Task: estimate the r2SCAN+rVV10 with HSE06 band edges result for P-3m1 PtSe2(0001) on P63/m Si3N4(0001) (remark: this method failed a lab check: a barrier's change between two metals on one substrate).
Answer: n-type SBH 5.05 eV and p-type SBH 0.74 eV

Q: What does r2SCAN+rVV10 give for amorphous SiAsSe (atomic ratio Si:As:Se = 23:27:50) (remark: a learned potential made the glass; this method failed its lab check; its conductivities tend to be low)?
A: The harmonic Allen-Feldman heat conductivity at 300 K is 0.148 W/m·K and the heat diffusivity at 300 K is 0.116 mm²/s.

Q: What does r2SCAN + spin-orbit coupling give for Mn₂Pd₂PtAu₂ intermetallic in C2/m, no. 12?
A: The m_orb(Au) for M ∥ b is 0.011 μB.

Q: What does r2SCAN give for vanadium carbide (V₃C₂) in R3̄c, no. 167?
A: The imaginary dielectric function ε2 (interband only) at 3 eV is 11 and the imaginary dielectric function ε2 (interband only) at 5 eV is 12.

Task: estimate the r2SCAN+rVV10 shifted to the HSE06 gap result for AlNSBr₃ in P2₁/c, no. 14.
Answer: calculated excess of the optical onset over the energy gap 0.10 eV, photon energy hν at the 10 per micron onset of direct absorption 2.83 eV, α_direct at λ = 589 nm 0.00 per μm and η_max of an ideal 0.5 μm thick solar cell (direct transitions only) 7.6 %

Q: What does HSE06 give for V₄SiS₈ in F4̄3m, no. 216 (on the lattice of V4SiSe8)?
A: The calculated VBM–CBM gap is 0.00 eV.

Q: What does r2SCAN+rVV10 give for NaCl-type CaTe?
A: The calculated VBM–CBM gap is 1.88 eV.
Experiment gives it an optical gap of 4.1 eV.

Task: estimate the r2SCAN+rVV10 result for francium bismuth magnesium telluride (FrBiMgTe₃) in P2₁/m, no. 11.
Answer: ⟨q_Bader⟩(Fr) 0.79 e, ⟨q_Bader⟩(Bi) 0.85 e, ⟨q_Bader⟩(Mg) 1.59 e and ⟨q_Bader⟩(Te) -1.08 e

Q: What does r2SCAN with HSE06 band edges give for Tm on Sr's site in Sr2ScSbO6 in P21/c (remark: further charges may be stable; 4f levels left out)?
A: The (+1/-1) CTL above the VBM is 4.56 eV and the (+1/-1) CTL below the CBM is 1.14 eV.

Task: estimate the r2SCAN result for YPd8Pt4 in I4/mmm.
Answer: volume-normalised absorption cross-section of a small spherical particle in water over 400–700 nm 15 μm²/μm³ and volume-normalised absorption cross-section of a small spherical particle in water over 700–1350 nm 3.5 μm²/μm³

Q: What does r2SCAN give for nickel incorporated on the cobalt sublattice (site 3 of 3) in RuCo₅Al₆ intermetallic in Cmmm, no. 65 (10% Ni)?
A: The DOS near EF (about ±0.4 eV) is 0.337 states/eV per atom.

Q: What does r2SCAN + spin-orbit coupling give for mercury zinc selenide (HgZnSe₂) in Cm, no. 8 (remark: The undoped crystal's own electrons and holes change the coefficient by 10 μV/K or more up to 10¹⁸ per cm³ at 600 K and up to 10¹⁹ at 900 K, and the second set's often at heavier doping and lower temperature too. Those values, of which some even have their sign reversed, hang on the gap, and on giving electrons and holes the same relaxation time. r2SCAN usually makes a gap too narrow. HSE06 gives these bands a gap of 0.84 eV)?
A: The undoped σ/τ along the least conducting axis at 300 K is 0.0013 ×10¹⁸ per Ω m s, the undoped σ/τ along the least conducting axis at 600 K is 0.10 ×10¹⁸ per Ω m s and the undoped σ/τ along the least conducting axis at 900 K is 0.52 ×10¹⁸ per Ω m s.

Task: estimate the HSE06 result for the (10-10) surface of Pd2Ag7 in P-31m (17.0 Å film).
Answer: calculated VBM–CBM gap 0.00 eV

Task: estimate the vdW-DF result for Mg₅Zn₂Se₃Te₄ in R3m, no. 160.
Answer: calculated VBM–CBM gap 1.69 eV

Q: What does r2SCAN give for Mg₃Al₂ intermetallic in P4₁32, no. 213?
A: The 450 nm reflectance is 85 %, the 550 nm reflectance is 85 %, the 633 nm reflectance is 83 % and the 650 nm reflectance is 83 %.

Q: What does r2SCAN give for Ca₅LaIn₆ intermetallic in Cmmm, no. 65?
A: The real part ε1 of the complex permittivity for 633 nm light is -7.4 and the imaginary dielectric function ε2(633 nm) is 16.

Task: estimate the r2SCAN+rVV10 result for P21/m MoTe2(001) on F-43m BP(110) (remark: this method failed a lab check: work of separation).
Answer: work of separation 0.32 J/m^2

Q: What does r2SCAN give for Al4GeS4 in Pa-3?
A: The calculated VBM–CBM gap is 3.17 eV.

Q: What does r2SCAN shifted to the HSE06 gap give for BaSrHf2O6 in I-42m?
A: The photon energy hν at the 1 per micron onset of direct absorption is 5.66 eV, the calculated excess of the optical onset over the energy gap is 0.16 eV, the photon energy hν at the 10 per micron onset of direct absorption is 6.15 eV, the α_direct at λ = 589 nm is 0.00 per μm and the η_max of an ideal 0.5 μm thick solar cell (direct transitions only) is 0.0 %.

Task: estimate the r2SCAN result for NiAs-type TiS.
Answer: ωp 3.4 eV, r.m.s. band velocity at the Fermi level 0.27 ×10⁶ m/s, density of states at the Fermi level for both spins 0.86 per eV per atom, dimensionless electron–phonon coupling (EPC) strength λ 0.56, electron-phonon coupling parameter for transport 0.60 and phonon energy at which the cumulative transport electron-phonon coupling reaches half its total 23 meV

Q: What does r2SCAN+rVV10 give for a neutral barium self-interstitial in BaIrZnIn intermetallic in R3m, no. 160 (32-atom cell)?
A: The DOS near EF (about ±0.4 eV) is 0.562 states/eV per atom.

Task: estimate the r2SCAN result for delta-AuSn in P63/mmc.
Answer: frequency of the lowest Γ-point optical mode (negative values denote imaginary frequencies) 48.79 cm⁻¹

Task: estimate the PBEsol+SOC result for VCo₇ intermetallic in P6̄m2, no. 187 (remark: doubtful).
Answer: DOS near EF (about ±0.2 eV) 0.987 states/eV per atom, largest local spin magnetic moment μ_spin 1.527 μB and maximum on-site orbital magnetic moment (absolute value) 0.072 μB

Task: estimate the r2SCAN result for Na2DyPuO6 in R3.
Answer: energy separation to the next valence band of the same spin 0.01 eV

Task: estimate the r2SCAN+rVV10 result for cesium cerium bismuth selenide (Cs₂CeBi₂Se₆) in C2/m, no. 12.
Answer: E_above_hull 17 meV per atom, cohesive energy (E_coh) 3.65 eV atom⁻¹, density 5.47 g/cc and DFT+SOC formation energy -1.127 eV atom⁻¹

Q: What does r2SCAN+rVV10 with HSE06 band edges give for interstitial H in ZnTe in P63mc (in the growth that favours it most)?
A: The ΔEf(q = +1) with the Fermi energy at the VBM is 1.33 eV and the ΔEf(q = -1) with the Fermi energy at the VBM is 3.25 eV.

Q: What does r2SCAN give for chalcomenite (CuSeO₃·2H₂O)?
A: The modulus of elasticity in shear is 17.8 GPa, the elastic modulus is 47.6 GPa, the Poisson's ratio is 0.34, the density is 3.37 g/cc, the bulk modulus is 47.2 GPa and the universal anisotropy is 1.2.
In experiments on it, the density is 3.31 g/cm³ (chalcomenite).

Q: What does r2SCAN give for tetragonal BaO2 in I4/mmm (-1.5% uniaxial strain along [110]) (remark: without LO-TO splitting)?
A: The top zone-centre optical mode is 909 cm⁻¹.
As measured, unstrained BaO2 (I4/mmm) has a highest zone-centre phonon of 843 cm⁻¹ (powder, Raman).

Task: estimate the r2SCAN + spin-orbit coupling result for NbWFe4 in P-3m1.
Answer: m_orb(Nb) for M ∥ c -0.006 μB and m_orb(W) for M ∥ c -0.048 μB

Task: estimate the HSE06 result for CuGeF₆ in P1̄, no. 2 (-1% biaxial strain in the (001) plane).
Answer: frequency of the lowest Γ-point optical mode (negative values denote imaginary frequencies) 95.16 cm⁻¹

Task: estimate the r2SCAN result for Zn₃Sn intermetallic in P1̄, no. 2.
Answer: real part ε1 of the complex permittivity for 633 nm light -30 and imaginary dielectric function ε2(633 nm) 36

Q: What does r2SCAN give for erbium ruthenium phosphide (Er₅Ru₁₉P₁₂) in P6̄2m, no. 189?
A: The formation energy is -0.94 eV atom⁻¹.